Computed values

* Nb4N5 (No. 87): r2SCAN energy above hull 26 meV/atom, cohesive energy 6.75 eV/atom, states at Fermi level 0.20 per eV per atom, unenhanced Sommerfeld coefficient 4.14 mJ/(mol K²), density 7.24 g/cm³
* Zn5Ga4Al2 (C2/m): r2SCAN energy above hull 57 meV/atom, cohesive energy 2.30 eV/atom, states at Fermi level 0.29 per eV per atom, unenhanced Sommerfeld coefficient 7.6 mJ/(mol K²), density 6.08 g/cm³
* La2Si2O7 (No. 1): r2SCAN isochoric heat capacity (50 K) 32 J/(mol K), isochoric heat capacity (100 K) 84 J/(mol K), isochoric heat capacity (200 K) 152 J/(mol K), isochoric heat capacity (298 K) 192 J/(mol K), isochoric heat capacity (600 K) 244 J/(mol K), isochoric heat capacity (1000 K) 263 J/(mol K)
* Cu3Au-type SnNi3: PBEsol+DMFT electronic heat capacity coefficient γ 9.176 mJ/(mol K²); vs experimental value: SnNi3 (P63/mmc): Sommerfeld coefficient = 9 mJ/(mol K²) (from the heat capacity, on a polycrystal)
* CuCa8N2 (No. 12): r2SCAN energy above hull 100 meV/atom, cohesive energy 3.15 eV/atom, states at Fermi level 0.49 per eV per atom, unenhanced Sommerfeld coefficient 12.8 mJ/(mol K²), density 2.22 g/cm³
* CuAl2 with 3 of 8 Cu atoms replaced by Zn and 6 of 16 Al atoms by Sb: r2SCAN (remark: it fails the test of stability) volume change on forming from the elements 1.24 %, heat of formation 0.0667 eV/atom, energy above competing phases 0.29 eV/atom
* Mg2Rh4GaSi (P4/mmm): r2SCAN energy above hull 0.0 meV/atom, cohesive energy 4.88 eV/atom, states at Fermi level 0.19 per eV per atom, unenhanced Sommerfeld coefficient 3.52 mJ/(mol K²), density 8.58 g/cm³
* LiH3Se2O6 (No. 7): r2SCAN isochoric heat capacity (50 K) 38 J/(mol K), isochoric heat capacity (100 K) 84 J/(mol K), isochoric heat capacity (200 K) 145 J/(mol K), isochoric heat capacity (298 K) 182 J/(mol K), isochoric heat capacity (600 K) 239 J/(mol K), isochoric heat capacity (1000 K) 266 J/(mol K)
* BeCN2 (No. 36): r2SCAN, harmonic ratio of the lowest phonon gap's upper edge to its lower (1 if there is no gap) by r2SCAN 1.02, zero-point energy by r2SCAN 143.0 meV per atom, vibrational entropy at 298 K by r2SCAN 26.0 J/(mol K)
* VZr2SrN5 (No. 62): PET-MAD, harmonic, at constant volume, on a structure that the potential relaxed and DFT didn't harmonic heat capacity at 298 K by a learned potential 170.1 J/(mol K)
* Pd2Rh2La3Ge4 (No. 71): r2SCAN energy above hull 0.0 meV/atom, cohesive energy 5.23 eV/atom, states at Fermi level 0.59 per eV per atom, unenhanced Sommerfeld coefficient 15.2 mJ/(mol K²), density 8.15 g/cm³
* Ir4Rh (No. 166): r2SCAN energy above hull 9 meV/atom, cohesive energy 6.80 eV/atom, states at Fermi level 1.01 per eV per atom, unenhanced Sommerfeld coefficient 11.90 mJ/(mol K²), density 20.52 g/cm³, formation energy with spin-orbit coupling -0.014 eV/atom
* LiC5 (C2/m): a learned potential, harmonic, on a structure that the potential relaxed and DFT didn't ratio of the lowest phonon gap's upper edge to its lower (1 if there is no gap) by a learned potential 1, zero-point energy by a learned potential 144.0 meV per atom, vibrational entropy at 298 K by a learned potential 48.0 J/(mol K)
* ZnCa2Sb (No. 38): r2SCAN+rVV10 energy above hull 114 meV/atom, cohesive energy 3.01 eV/atom, states at Fermi level 0.24 per eV per atom, unenhanced Sommerfeld coefficient 2.32 mJ/(mol K²), density 4.04 g/cm³, formation energy with spin-orbit coupling -0.778 eV/atom
* TiPtAuCu (I-4m2), (100) surface, 5.8 Å film: PBEsol+DMFT electronic heat capacity coefficient γ 9.688 mJ/(mol K²)
* Bi3Mg5Ca (No. 164): PET-MAD, harmonic, at constant volume, on a structure that the potential relaxed and DFT didn't harmonic heat capacity at 298 K by a learned potential 214.2 J/(mol K)
* YVPt6 (P4/mmm): r2SCAN energy above hull 16 meV/atom, cohesive energy 6.13 eV/atom, states at Fermi level 0.61 per eV per atom, unenhanced Sommerfeld coefficient 11.52 mJ/(mol K²), density 17.01 g/cm³, formation energy with spin-orbit coupling -0.746 eV/atom
* Ir3Sr2Ge5 (No. 72): r2SCAN energy above hull 40 meV/atom, cohesive energy 5.04 eV/atom, states at Fermi level 0.37 per eV per atom, unenhanced Sommerfeld coefficient 8.8 mJ/(mol K²), density 9.76 g/cm³, formation energy with spin-orbit coupling -0.598 eV/atom
* CuSc2B6 (No. 55): r2SCAN energy above hull 8 meV/atom, cohesive energy 6.05 eV/atom, states at Fermi level 0.29 per eV per atom, unenhanced Sommerfeld coefficient 6.12 mJ/(mol K²), density 4.29 g/cm³
* NbTa5As2P4 (No. 1): PBEsol+DMFT electronic heat capacity coefficient γ 0.65 mJ/(mol K²)
* Ag2MgAsSe4 (I-4): r2SCAN+rVV10 energy above hull 130 meV/atom, cohesive energy 3.09 eV/atom, states at Fermi level 0.55 per eV per atom, unenhanced Sommerfeld coefficient 10.32 mJ/(mol K²), density 5.00 g/cm³
* Sr3CrN3 (P63/m): r2SCAN isochoric heat capacity (50 K) 37.8 J/(mol K), isochoric heat capacity (100 K) 84.0 J/(mol K), isochoric heat capacity (200 K) 126.0 J/(mol K), isochoric heat capacity (298 K) 144.2 J/(mol K), isochoric heat capacity (600 K) 164.5 J/(mol K), isochoric heat capacity (1000 K) 170.8 J/(mol K)
* ordered W0.5Mo1.5N3 (No. 193): PET-MAD, harmonic, at constant volume, on a structure that the potential relaxed and DFT didn't harmonic heat capacity at 298 K by a learned potential 88.5 J/(mol K)
* Ga3AlP2Sb2 (Cmm2): r2SCAN lowest optical phonon at the zone centre (negative if imaginary) 67.89 cm⁻¹, mean linear thermal expansion coefficient at 300 K 5.435 10⁻⁶/K, mean Grüneisen parameter at 300 K 0.716, heat capacity at constant pressure at 300 K 181.76 J/(mol K), entropy at 298.15 K 246.00 J/(mol K)